DFT results

## baddeleyite (ZrO2)
rev-vdW-DF2 results
bulk modulus B: 168 GPa
experimental value: bulk modulus = 187 GPa (single crystal, average of single-crystal elastic constants from Brillouin scattering)

## Pd2Sn in P63/mmc, 119Sn Mössbauer spectrum
r2SCAN meta-GGA results
isomer shift at Sn nuclei (CaSnO3 or SnO2 standard): 1.55 mm/s
Sn Mössbauer ΔEQ: -1.06 mm/s
principal EFG component Vzz at the Sn site: 12.7 ×10²¹ V/m²
asymmetry parameter of the electric field gradient at Sn: 0.00

## LaAuGe2 in Cmcm
r2SCAN meta-GGA results
formation energy: -0.70 eV per atom

## YCrB4 in Pbam, temperature: 300
GGA-PBEsol results
remark: without scattering by spins
κL in the highest-conductivity direction (BTE, PBEsol, 300 K): 59.28 W/m·K
average lattice thermal conductivity of the isotopically pure crystal at 300 K (BTE, PBEsol): 58.87 W/m·K
κL along a at 300 K (PBEsol, phonon BTE): 57.87 W/m·K
lattice thermal conductivity along the b axis at 300 K from the Boltzmann transport equation with PBEsol: 53.88 W/m·K
κ_lat,c (300 K, BTE, PBEsol): 59.28 W/m·K

## CsTbMnS3 in Cmcm
r2SCAN+rVV10 results
bulk modulus B: 32 GPa

## Tl6SnBr8 in R-3
r2SCAN+rVV10 results
calculated direct band gap with SOC: 2.61 eV

## trigonal potassium sodium thorium fluoride KNaThF6 in P-3, no. 147, hole transport
HSE06 + spin-orbit coupling results
remark: The holes are so heavy that they may hop rather than move in bands, which the calculation assumes
Seebeck coefficient α for a doping density of 1e+18/cm³ at 900 K: 869 uV/K
Seebeck coefficient α for a doping density of 1e+19/cm³ at 900 K: 671 uV/K
Seebeck coefficient α for a doping density of 1e+20/cm³ at 900 K: 472 uV/K
Seebeck coefficient α for a doping density of 1e+21/cm³ at 900 K: 272 uV/K

## orthorhombic Fe-Ir-Al compound Fe3IrAl4 in Pmmm, no. 47
r2SCAN meta-GGA results
mean atomic volume: 12.8 A^3/atom

## CdSb in Pbca
r2SCAN+rVV10 results
energy above the ground-state hull: 0.0 meV/atom
energy of cohesion: 2.14 eV per atom
density: 6.74 g/cm³
formation energy E_f calculated with spin–orbit coupling (SOC): -0.080 eV per atom
experimental value: density = 6.92 g/cm³ (300 K), formation enthalpy = -0.0783 eV/atom (298 K)

## orthorhombic SnSiP3 in Pnma, no. 62
r2SCAN meta-GGA results
vib. free energy (50 K): 46 meV/atom
vib. free energy (100 K): 43 meV/atom
vib. free energy (200 K): 29 meV/atom
vib. free energy (298 K): 5 meV/atom
vib. free energy (600 K): -107 meV/atom
vib. free energy (1000 K): -314 meV/atom

## triclinic AgVP2Se6 in P1, no. 1
r2SCAN+rVV10 results
energy above the ground-state hull: 0.0 meV/atom
energy of cohesion: 3.52 eV per atom
density: 4.92 g/cm³

## In7Ga8Al16WO48 in C2
r2SCAN meta-GGA results
bulk modulus B: 126 GPa

## monoclinic potassium nickel protactinium oxide K3Ni2PaO6 in C2/m, no. 12
HSE06 hybrid DFT results
maximum magnitude of the atomic-sphere moment μ(Ni): 1.72 μB

## rhombohedral lithium platinum silicide Li4Pt3Si in R32, no. 155
r2SCAN meta-GGA results
CIELAB lightness L*: 76
CIELAB a*: -1
b* coordinate in CIELAB colour space: 1
chroma (C*ab): 2

## monoclinic tin lead germanide SnPbGe4 in Cm, no. 8
HSE06 hybrid DFT results
calculated band gap: 0.00 eV

## monoclinic Bi2WO4(TeO3)2 in C2/c, no. 15, V(W) center
HSE06 hybrid DFT results
charge-state transition level (0/−2) referenced to the VBM: 1.48 eV
charge-state transition level (0/−2) under the CBM: 2.43 eV
charge-state transition level (−2/−6) referenced to the VBM: 1.86 eV
charge-state transition level (−2/−6) under the CBM: 2.05 eV

## rhombohedral potassium bismuth tin oxide K3Bi3SnO8 in R-3m, no. 166
HSE06 hybrid DFT results
calculated smallest direct band-gap energy Eg,dir: 2.79 eV
calculated SOC-corrected band gap: 2.00 eV
calculated direct band gap with SOC: 2.47 eV

## orthorhombic calcium indium phosphide Ca5In2P6 in Pbam, no. 55, temp. 600 K
r2SCAN meta-GGA results
single-grain lattice thermal conductivity κl (a axis, 100 nm grain): 0.98 W/m·K
lattice contribution to the thermal conductivity along b within one grain of size 100 nm: 1.0 W/m·K
κL along c in a single 100 nm grain: 1.7 W/m·K

## orthorhombic strontium zirconium selenide SrZrSe3 in Pnma, no. 62, temp. 300 K
r2SCAN+rVV10 results
single-grain lattice thermal conductivity κl (a axis, 100 nm grain): 0.95 W/m·K
lattice contribution to the thermal conductivity along b within one grain of size 100 nm: 2.5 W/m·K
κL along c in a single 100 nm grain: 0.85 W/m·K

## orthorhombic La-Pd-In compound La2Pd4In5 in Fmmm, no. 69
r2SCAN meta-GGA results
shortest Pd–In distance: 2.70 Å
shortest La–Pd distance: 3.30 Å

## orthorhombic Sc-Ni-Ag compound Sc6Ni2Ag in Immm, no. 71
r2SCAN meta-GGA results
partial DOS of Sc 3d states at EF per eV and Sc atom: 1.16
partial DOS of Ni 3d states at EF per eV and Ni atom: 0.27
partial DOS of Ag 4d states at EF per eV and Ag atom: 0.065

## triclinic platinum gallium fluoride PtGaF6 in P-1, no. 2
r2SCAN meta-GGA results
energy above the ground-state hull: 54 meV/atom
energy of cohesion: 3.80 eV per atom
density: 6.38 g/cm³
formation energy E_f calculated with spin–orbit coupling (SOC): -2.083 eV per atom

## monoclinic hafnium titanium nitride HfTiN in C2/m, no. 12
r2SCAN meta-GGA results
interband ε2 at 3 eV: 11
interband ε2 at 5 eV: 9.1

## orthorhombic ScPO4 in Cmmm, no. 65, lattice fixed to that of ScSbO4
GW (G₀W₀@r2SCAN) results
calculated smallest direct gap: 1.866 eV